Simulation summary

crystal & symmetry & case & theory & result & experiment \\
\hline
Nb₂CAs MAX phase & - & - & DFT (PBEsol) & lowest ω_opt(Γ) (< 0 if imaginary) 114.9 1/cm; mean coefficient of linear thermal expansion at T = 300 K 5.800 10⁻⁶/K; Grüneisen constant γ at 300 K 1.566; constant-pressure heat capacity (Cp) at 300 K 84.20 J/(mol K); entropy at 298.15 K 90.52 J/(mol K) & linear thermal expansion coefficient 7.3 10⁻⁶/K (polycrystal, 298 to 1473 K, dilatometry) \\
Cu2Ge2SiAs4 & I-4m2 & - & a learned potential, quasi-harmonic to first order, at constant pressure, on a structure that the potential relaxed and DFT didn't & constant-pressure heat capacity at 300 K from a machine-learning potential 207.0 J/(mol K) & - \\
Hf₂TiN₃ & P-3m1 & - & DFT (PBEsol) & lowest ω_opt(Γ) (< 0 if imaginary) 113.9 1/cm; mean coefficient of linear thermal expansion at T = 300 K 6.476 10⁻⁶/K; Grüneisen constant γ at 300 K 1.827; constant-pressure heat capacity (Cp) at 300 K 118.38 J/(mol K); entropy at 298.15 K 119.16 J/(mol K) & - \\
ordered Zr₀.₂₅Ti₀.₇₅N & Pm-3m & - & PET-OMAD-S (machine-learned potential) & mean coefficient of linear thermal expansion at T = 300 K 7.337 10⁻⁶/K; Grüneisen constant γ at 300 K 1.768; constant-pressure heat capacity (Cp) at 300 K 38.24 J/(mol K); entropy at 298.15 K 33.58 J/(mol K) & - \\
gallium arsenide (GaAs) & - & - & PBEsol, quasi-harmonic to first order, at constant pressure, with the electrons' part, if any & Cp at 300 K (PBEsol) 46.8 J/(mol K) & heat capacity 50.6 J/(mol K) (zincblende, 300 K) \\
Co₃RuAl₄ & Im-3m & - & PET-OMAD-S (machine-learned potential) & mean coefficient of linear thermal expansion at T = 300 K 8.963 10⁻⁶/K; Grüneisen constant γ at 300 K 1.642; constant-pressure heat capacity (Cp) at 300 K 175.36 J/(mol K); entropy at 298.15 K 175.36 J/(mol K) & - \\
hafnium diselenide (HfSe2) & P2₁/c & - & PET-OMAD-S (machine-learned potential) & lowest ω_opt(Γ) (< 0 if imaginary) 58.06 1/cm; mean coefficient of linear thermal expansion at T = 300 K 4.444 10⁻⁶/K; Grüneisen constant γ at 300 K 0.421; constant-pressure heat capacity (Cp) at 300 K 71.91 J/(mol K); entropy at 298.15 K 114.54 J/(mol K) & - \\
Li₂AuGe & F-43m & - & PET-OMAD-S (machine-learned potential) & lowest ω_opt(Γ) (< 0 if imaginary) 126.1 1/cm; mean coefficient of linear thermal expansion at T = 300 K 21.75 10⁻⁶/K; Grüneisen constant γ at 300 K 1.796; constant-pressure heat capacity (Cp) at 300 K 92.24 J/(mol K); entropy at 298.15 K 124.80 J/(mol K) & - \\
Co₂HfSi₂ & I4/mmm & - & DFT (PBEsol) & lowest ω_opt(Γ) (< 0 if imaginary) 142.8 1/cm; mean coefficient of linear thermal expansion at T = 300 K 7.604 10⁻⁶/K; Grüneisen constant γ at 300 K 1.710; constant-pressure heat capacity (Cp) at 300 K 108.85 J/(mol K); entropy at 298.15 K 122.00 J/(mol K) & - \\
YPd₂Ga & Pnma & - & a learned potential, quasi-harmonic to first order, at constant pressure, on a structure that the potential relaxed and DFT didn't & constant-pressure heat capacity at 300 K from a machine-learning potential 98.0 J/(mol K) & - \\
Ce₃Pt₃Sb₄ & I-43d & - & r²SCAN, harmonic, at constant volume & isochoric heat capacity at 298 K from r2SCAN harmonic lattice dynamics 243 J/(mol K) & - \\
Y₂CO & R-3m & - & PBEsol, quasi-harmonic to first order, at constant pressure, with the electrons' part, if any & Cp at 300 K (PBEsol) 86.8 J/(mol K) & - \\
BaSr3F8 & Pm-3m & - & PET-OMAD-S (machine-learned potential) & mean coefficient of linear thermal expansion at T = 300 K 19.37 10⁻⁶/K; Grüneisen constant γ at 300 K 1.730; constant-pressure heat capacity (Cp) at 300 K 283.2 J/(mol K); entropy at 298.15 K 349.1 J/(mol K) & - \\
Ni₄BeB₄ & P-4m2 & - & a learned potential, quasi-harmonic to first order, at constant pressure, on a structure that the potential relaxed and DFT didn't & constant-pressure heat capacity at 300 K from a machine-learning potential 170.1 J/(mol K) & - \\
Ca₃MgS₄ & Pm-3m & - & DFT (PBEsol) & mean coefficient of linear thermal expansion at T = 300 K 19.81 10⁻⁶/K; Grüneisen constant γ at 300 K 2.143; constant-pressure heat capacity (Cp) at 300 K 190.80 J/(mol K); entropy at 298.15 K 232.08 J/(mol K) & - \\
KAg₃S₂ & P-3m1 & element: K & r²SCAN, harmonic, at constant volume & isochoric heat capacity at 298 K from r2SCAN harmonic lattice dynamics 141.6 J/(mol K) & - \\